First-principles data

crystal; symmetry; method; result; measured
Cu2Al3; P-3m1; r2SCAN; "frequency of the lowest Γ-point optical mode (negative values denote imaginary frequencies) 131.9 cm⁻¹; average linear thermal expansion coefficient at 300 K 13.33 ppm/°C; CTE perpendicular to c at 300 K 14.51 ppm/°C; linear expansion coefficient α_∥c at 300 K 10.97 ppm/°C; Grüneisen γ(300 K) 1.820; C_p(300 K) 115.65 J/(mol K)"; -
Ir2Si; Fm-3m, No. 225; PBEsol; "frequency of the lowest Γ-point optical mode (negative values denote imaginary frequencies) 160.6 cm⁻¹; average linear thermal expansion coefficient at 300 K 6.167 ppm/°C; Grüneisen γ(300 K) 1.976; C_p(300 K) 69.57 J/(mol K); entropy (298.15 K) 92.49 J/(mol K)"; Ir2Si (Pnma): linear thermal expansion coefficient = 9.37 10⁻⁶/K (powder, 298 to 1373 K, high-temperature X-ray diffraction)